Task: estimate the HSE06 result for ZrMo2Te6 [P-31m, trigonal].
Answer: calculated band gap E_g 0.00 eV

Q: What does r²SCAN give for Rb2Ba(CO3)2 [R-3m]?
A: The calculated band gap E_g is 4.15 eV.

Q: What does r²SCAN give for LiIr2 [Fd-3m]?
A: The calculated band gap E_g is 0.00 eV.

Task: estimate the r²SCAN result for Ti2Rh3Al [P-3m1, trigonal].
Answer: calculated band gap E_g 0.00 eV

Task: estimate the HSE06 result for RbSrFe2Br8 [P1].
Answer: calculated band gap E_g 1.49 eV

Task: estimate the HSE06 with spin-orbit coupling result for CsCl-type cesium bromide (on the r2SCAN+rVV10 structure).
Answer: calculated band gap E_g 5.58 eV
Measurements on it find a band gap of 7.3 eV.

Task: estimate the HSE06 result for CsPdO6Br [P312, trigonal].
Answer: calculated band gap E_g 3.02 eV

Task: estimate the B3LYP result for tantalum pentachloride (TaCl5) [C2/m, monoclinic] (remark: it relaxed far from the starting structure).
Answer: calculated band gap E_g 4.47 eV

Q: What does r2SCAN+U+rVV10 give for MgCr2F12 [P-1, triclinic]?
A: The calculated band gap E_g is 0.80 eV.

Task: estimate the HSE06 result for Sr2VO(AsO4)2 [Cc, monoclinic].
Answer: calculated band gap E_g 3.44 eV

Task: estimate the HSE06 result for Bi8CuIn3Nb4O28 [P1, triclinic].
Answer: calculated band gap E_g 1.95 eV

Q: What does HSE06 give for LiLa4CuO8 [Cmmm, orthorhombic]?
A: The calculated band gap E_g is 2.64 eV.